r2SCAN+rVV10 run on rhombohedral In1 Te8 Zr4 in R3̄m, rhombohedral finished: principal EFG component Vzz at the In site = -0.86 ×10²¹ V/m², electric field gradient asymmetry η at the indium nucleus = 0.00, absolute value of the nuclear quadrupole coupling constant of indium = 16.0 MHz, highest ν_NQR(In) = 2.66 MHz
a search for hops corrected in HSE06 (with a learned potential, which alone relaxed some or all structures) run on alpha-Li₂O, ion: Li, by: vacancy, directions: 1 finished: Em(V_Li) along the lowest-barrier path (HSE06) = 0.27 eV
r2SCAN+U run on trigonal Br6 Cd1 Pu1 Tl1 in P3̄1c, trigonal finished: energy above the ground-state hull = 31 meV atom⁻¹, crystallographic density Dx = 5.18 g/cm³
r2SCAN shifted to the HSE06 gap run on tetragonal F1 S1 Tb1 in P4/nmm, tetragonal finished: refractive index in the long-wavelength limit = 2.32, electronic contribution to the dielectric constant = 5.36, optical constant n at 589 nm = 2.42, optical birefringence (λ → ∞) = 0.186, Δn(589 nm) = 0.244, direct absorption edge (α = 1 μm⁻¹) = 2.62 eV
DFT-r2SCAN run on rhombohedral Cu1 In2 La1 Pd4 in R3̄m, rhombohedral finished: interband imaginary permittivity ε″ at 3 eV = 8.6, interband imaginary permittivity ε″ at 5 eV = 5.3
r2SCAN + SOC run on Ti3Co2In3 in P-62m finished: m_orb(Co) for M ∥ c = 0.049 μ_B, orbital contribution to the Co magnetic moment with spins oriented along the a axis = 0.049 μ_B
DFT (LDA) run on cubic Ge1 Ir1 in P2₁3, cubic finished: ΔEf = -0.20 eV atom⁻¹ [experiment: Ge1 Ir1 (Pnma): formation enthalpy = -66.2 kJ/mol (by direct synthesis calorimetry)]
DFT-r2SCAN run on Sr7Os4O19 in C2/m finished: n(Os 5d) per atom summed over filled states = 5.1, Os 5d-band center vs. EF (occupied states) = -5.65 eV, n(O 2p) per atom summed over filled states = 5.0, O 2p-band center vs. EF (occupied states) = -3.94 eV
DFT-r2SCAN run on double perovskite La₂MgSnO₆ finished: energy above the ground-state hull = 0.0 meV atom⁻¹, cohesive energy = 6.06 eV atom⁻¹, crystallographic density Dx = 6.61 g/cm³, DFT+SOC formation energy = -3.074 eV atom⁻¹
DFT-r2SCAN run on cubic I3 Sb1 Sr3 in Pm3̄m, cubic finished: r2SCAN gap without SOC = 1.59 eV
DFT-PBEsol run on Cs3RbLi2P2 in Pm (remark: doubtful) finished: average high-frequency dielectric constant = 6.468, n_avg (long-wavelength limit, mean over directions) = 2.543
DFT-r2SCAN run on trigonal Hf6 N1 O2 in P3̄1m, trigonal finished: bulk modulus B0 = 188 GPa
r2SCAN+rVV10 run on orthorhombic Au1 Sc1 Sr1 Te3 in Pnma, orthorhombic finished: average partial charge on strontium by Bader partitioning = 1.47 e, average partial charge on gold by Bader partitioning = -0.37 e, average partial charge on scandium by Bader partitioning = 1.70 e, average partial charge on tellurium by Bader partitioning = -0.94 e
OFR2 run on orthorhombic Rh5 Si1 Ti2 in Pbam, orthorhombic finished: electronic density of states near the Fermi level (within about 0.4 eV) = 0.413 states/eV per atom
r2SCAN+rVV10 run on orthorhombic As4 Sr3 in Fdd2, orthorhombic, hole self-trapping (remark: no self-trapped carrier was found) finished: EST = 0.00 eV
DFT-r2SCAN run on ScRhIn2 in I4/mmm finished: shear modulus G = 41.3 GPa, elastic modulus (E) = 107 GPa, Poisson's ratio ν = 0.30, crystallographic density Dx = 7.96 g/cm³, bulk modulus under hydrostatic loading = 88.4 GPa, universal anisotropic index = 0.43